DFT results

## NaMnPd2O6 (C2/m)
hybrid DFT (HSE06) results
calculated smallest direct gap: 2.57 eV
ρ_calc: 4.81 g/cm^3

## K₆PdTe₂ (Immm)
r2SCAN+rVV10 results
heat of formation: -0.75 eV/atom

## tin disulfide, freestanding sheet, biaxial in-plane strain ε = +3%
TPSS results
lowest ω_opt(Γ) (< 0 if imaginary): 185.8 1/cm

## Ag₈S₃O (F4̄3m)
DFT (LDA) results
m_h* (harmonic average over directions): 0.483 m_e

## Pd₂CuSb (P3m1)
optB88-vdW results
volume per atom: 17.5 A^3/atom

## Cs₂TiBrI₅ (I4mm)
PET-OMAD-S (machine-learned potential) results
volume per atom: 39.3 A^3/atom

## Li13Co6RuO20 (P1)
r2SCAN+U results
ρ_calc: 4.42 g/cm^3
signed distance to the hull of all other phases (positive above): 22 meV per atom

## MnFeB₂ (Pmc2₁)
DFT (r2SCAN) results
ρ_calc: 6.61 g/cm^3
signed distance to the hull of all other phases (positive above): 18 meV per atom
E_coh: 5.44 eV/atom
total DOS at the Fermi energy: 0.47 per eV per atom

## γ-TiCu (P4/nmm)
DFT (PBEsol) results
volume per atom: 13.8 A^3/atom
experiment: volume 14.22 Å³/atom (diffraction)

## CaP₂N₄ (I4̄)
DFT (r2SCAN) results
bulk modulus B: 140 GPa

## KTlCl₄ (I4₁/a)
the Bethe-Salpeter equation (on r2SCAN's bands) results
BSE-calculated electron–hole binding energy of the lowest-lying spin-singlet exciton: 1.300 eV
total oscillator strength density of the lowest-lying bright exciton: 0.29 per nm³
oscillator strength f of the lowest-energy bright exciton, maximized over light polarization: 0.4 per nm³
singlet–triplet exchange splitting of the lowest exciton: 376.0 meV

## LaAc₃Fe₄O₁₂ (Pm)
PBE+U results
ρ_calc: 7.94 g/cm^3